r2SCAN gives Pd2Zn6Al (C2/m) a bulk modulus of 107 GPa.
r2SCAN gives LaNiGe2Si (I4mm) a bulk modulus of 105 GPa.
r2SCAN predicts that Ca2YC6 (C2/m, monoclinic) has a bulk modulus of 79 GPa.
PBE0 predicts that spinel-type potassium tetracyanozincate has a bulk modulus of 17 GPa.
MACE-MPA-0 (machine-learned potential) gives Sc5IrGa2 (I4/mmm) a bulk modulus of 88 GPa.
r2SCAN gives URu2Pt (P4/mmm, tetragonal) a bulk modulus of 258 GPa.
Measurements on Se (P3221) find a bulk modulus of 14.9 GPa (single crystal, high-pressure single-crystal X-ray diffraction). r2SCAN+rVV10 gives Se (selenium) (R-3, rhombohedral) a bulk modulus of 16 GPa.
r2SCAN predicts that La2IrAgZn (P2_1/m, monoclinic) has a bulk modulus of 54 GPa.
r2SCAN predicts that ordered Ba0.5Sr0.5I2 (P2_1/m, monoclinic) has a bulk modulus of 18 GPa.
r2SCAN predicts that Mn4AlSiC2 (P-6m2, hexagonal) has a bulk modulus of 183 GPa.
r2SCAN+rVV10 gives Ga4SbAsP2 (Pc, monoclinic) a bulk modulus of 76 GPa.
r2SCAN gives Cu2MgV2O8 (P2_1/c, monoclinic) a bulk modulus of 101 GPa.
r2SCAN+rVV10 predicts that RhTeBr (P3m1, trigonal) has a bulk modulus of 33 GPa.
r2SCAN gives Lu3Ga5O12 garnet a bulk modulus of 182 GPa.
Experimentally, InVO4 (Cmcm) has a bulk modulus of 69 GPa (powder, synchrotron X-ray diffraction in a diamond-anvil cell). r2SCAN predicts that InVO4 (Cmcm) has a bulk modulus of 88 GPa.
r2SCAN+rVV10 predicts that AgIrTe2 (R-3m) has a bulk modulus of 78 GPa.